Computed values

With r²SCAN, we obtain for amorphous (Al2O3)0.455(CaO)0.374(La2O3)0.171 (remark: a learned potential made the glass) a static relative permittivity of 12.596. With r²SCAN+rVV10 with HSE06 band edges, we obtain for silicon substituting for aluminum (SiAl) in GaAlSb2 (I-42d) a ZPL (h⁺ capture at q = -1) of 1.14 eV. With r²SCAN, we obtain for Mn2Co3Zn (Cmmm) a magnitude of e²qQ/h at the Zn site of 6.69 MHz and a highest-frequency Zn NQR line of 2.00 MHz. Calculations on Ba2RhAuN (P4/mmm) with r²SCAN+rVV10 yield a ρλ along the worst axis of 27.9 ×10⁻¹⁶ Ω m². Calculations on SrCo2Ga2 (I4/mmm) with r²SCAN yield an average Bader volume of Sr of 18.5 Å³, an average Bader volume of Co of 16.5 Å³ and an average Bader volume of Ga of 20.2 Å³. Calculations on Mn2FeNi (Pmm2) (at 6 GPa) with PBEsol yield a lowest ω_opt(Γ) (< 0 if imaginary) of 153.4 cm-1. Calculations on ThPt2B2C (I4/mmm) with r²SCAN yield a position of the reflectivity dip of 490 nm and a minimum reflectance of the dip of 36 %. Calculations on YV3O9 (C2/c) with r²SCAN yield an energy gain upon hole self-trapping of 0.70 eV and a self-trapped hole level depth of 1.71 eV. With rev-vdW-DF2, we obtain for arsenic substituting for germanium (AsGe) in PtNi3GeSi3 (R3) (1 of 4 replaced) (remark: doubtful: the average over energy may be far from the value at the Fermi level itself, and can even change the other way) an average DOS within approximately ±0.4 eV of the Fermi level of 0.410 states/eV per atom. With r²SCAN+rVV10, we obtain for PtV2S6 (C2/m) an average Bader volume of Pt of 15.4 Å³, an average Bader volume of V of 8.8 Å³ and an average Bader volume of S of 21.5 Å³. With r²SCAN+rVV10, we obtain for C11H9N3O2S (P2_1) an electron effective mass for density of states calculations of 3.7 m_e, a N_C (300 K) of 1.8e+20 cm^-3, an energy of the next conduction band above the lowest one of 0.06 eV, a hole effective mass m_h* of 3.4 m_e, a m_h* (DOS) of 5.4 m_e and a N_v at 300 K of 3.1e+20 cm^-3. With r²SCAN+U, we obtain for monazite CePO4 a m_e* of 29.00 m_e. With HSE06, we obtain for InSnO3 (P-31m) a strong-absorption onset (α = 10 μm⁻¹) of 3.956 eV, a reflectivity R(λ = 589 nm) of 10.44 %, a refractive index at a wavelength of 589 nm of 1.954, a k at 589 nm of 0.000, a refractive index at a wavelength of 193 nm of 1.739 and a k at 193 nm of 0.828. Calculations on Pt2Cu3Au2 (C2/m) with r²SCAN yield a real part of the dielectric function at 633 nm of -11 and an imaginary relative permittivity (2nk) at 633 nm of 18. Calculations on Ge2SeS (Pmc2_1) with HSE06 + SOC yield an intrinsic S at T = 900 K (DOS scattering model) of -257 μV K⁻¹. Calculations on PdAuF4 (C2/c) with r²SCAN yield an elastic constant C44 of 13.0 GPa, an elastic constant C55 of 27.8 GPa, an elastic constant C66 of 24.3 GPa, an elastic constant C15 of 10.7 GPa, an elastic constant C25 of 19.1 GPa and an elastic constant C35 of -1.4 GPa. Calculations on MgSnN2 (I-42d) with r²SCAN yield a r2SCAN E_g w/o SOC of 1.50 eV. As measured, MgSnN2 (alloy, Fm-3m) has a band gap of 2.3 eV. With r²SCAN with HSE06 band edges, we obtain for nitrogen substituting for oxygen (NO) in CsOH (Pnma) (at the allowed chemical potentials that minimize its formation energy) a defect formation energy with E_F halfway between the VBM and CBM of 2.29 eV. Calculations on Sr3LaTi4O12 (Amm2) with r²SCAN+U yield a calculated density of 5.42 g/cm³. Calculations on tetragonal TlF (P4/nmm) with rev-vdW-DF2 yield a calculated density of 8.00 g/cm³ and a decomposition energy ΔE_d (compound minus competing phases) of 12 meV atom⁻¹. In experiments on TlF (Pbcm), the density is 8.23 g/cm³ (277 K). With r²SCAN, we obtain for SrPt2GeSb (P2_1/m) a real part of the dielectric function at 633 nm of -6.5 and an imaginary relative permittivity (2nk) at 633 nm of 12. With r²SCAN+rVV10, we obtain for KNaSe3 (Cmc2_1) an electron effective mass for density of states calculations of 1.9 m_e, a N_C (300 K) of 6.5e+19 cm^-3, an energy of the next conduction band above the lowest one of 0.60 eV, a hole effective mass m_h* of 1.7 m_e, a m_h* (DOS) of 4.4 m_e and a N_v at 300 K of 2.3e+20 cm^-3. With HSE06, we obtain for YCu2Al3 (P6/mmm) (+4.5% shear, axes [0001] and [11-20]) a lowest ω_opt(Γ) (< 0 if imaginary) of 121.8 cm-1. With PBEsol, we obtain for tungsten substituting for chromium (W(Cr)) in VCrFe2 (F-43m) (1 of 8 replaced) a lattice constant a of 5.659 Å, a mean distance between the dopant and its 8 nearest neighbours of 2.503 Å and an atomic volume change ΔΩ/Ω_0 of 1.444 %.